First-principles data

* orthorhombic OsB$_{2}$: DFT-r2SCAN N(E) within ~0.2 eV of E$_{F}$ 0.184 states/eV per atom, directionally averaged bare plasma frequency 4.623 eV, direction-averaged ρλ 15.65 10⁻¹⁶ Ω m²
* Pt7Sb in Fm-3m: DFT-r2SCAN average volume per atom 15.9 Å3/atom
* rhombohedral CuTaO$_{3}$ in R$\bar{3}$c, rhombohedral: DFT-HSE06 computed bandgap energy 2.11 eV [measured: band gap = 2.23 eV (powder, diffuse reflectance)]
* tetragonal Pd$_{5}$InSi in P4/mmm, tetragonal: DFT-r2SCAN intraband plasma energy at the r2SCAN level 5.26 eV, r2SCAN resistivity of a square wire of width 8 nm at 300 K 20.4 μΩ cm, phonon contribution to the resistivity at 77 K (Ziman formula, r2SCAN meta-GGA) 1.37 μΩ cm, temperature coefficient of the phonon-limited resistivity at 300 K in r2SCAN 0.36 % per K, r2SCAN Drude scattering time τ at 300 K 23.0 fs, ratio of the largest to the smallest principal resistivity 1.06
* wurtzite BP in P6$_{3}$mc, hexagonal, ε$_{biax}$ = +1% in the (0001) plane: DFT-PBEsol lowest optical-branch frequency at the BZ center (negative for an imaginary mode) 208.6 cm-1, average κ$_{L}$ at 300 K 378.4 W/(m K), lattice thermal conductivity perpendicular to the c axis at 300 K 399.4 W/(m K), κ$_{L}$,c(300 K) 336.2 W/(m K), directionally averaged lattice thermal conductivity at 300 K without isotope scattering 408.6 W/(m K) [measured: unstrained BP (F-43m): thermal conductivity = 490 W/(m K); unstrained BP (cubic, F-43m): thermal conductivity = 500 W/(m K) (298 K); unstrained BP (zincblende, F-43m): thermal conductivity = 4.6 W/(cm K)]
* triclinic Na$_{2}$MnReO$_{6}$ in P$\bar{1}$, triclinic: DFT-r2SCAN maximum on-site magnetic moment 3.30 μ_B, saturation magnetisation μ_0M_s 0.00 T, absolute spin polarisation at the Fermi level 0.0 %, energy of the lowest non-ferromagnetic order relative to the ferromagnetic state -26 meV per magnetic atom
* rocksalt ScN, +2% uniaxial deformation along [001], cell otherwise fixed: DFT-r2SCAN computed minimum direct band gap 1.294 eV [measured: unstrained ScN (rock-salt, Fm-3m): smallest direct gap = 2.1 eV]
* α-LiIO$_{3}$: DFT-HSE06 computed minimum direct energy gap 5.22 eV
* orthorhombic Hg$_{2}$TeO$_{3}$ in Pma2, orthorhombic: DFT-HSE06 computed minimum direct energy gap 3.29 eV
* VPtAl in F-43m: DFT-HSE06 computed minimum direct energy gap 0.87 eV
* ZB GaAs, ε$_{biax}$ = +0.75% in the (110) plane: DFT-PBE (remark: doubtful: the gap is so narrow that the bands may be crossed or inverted) computed minimum direct band gap 0.028 eV [measured: unstrained GaAs (zincblende, F-43m): band gap = 1.43 eV]
* MgZn3O4 in P3m1, neutral O vacancy (site 3 of 4), 32-atom cell, from the pure elements: PBE+D3 defect formation enthalpy ΔH$_{f}$ 5.51 eV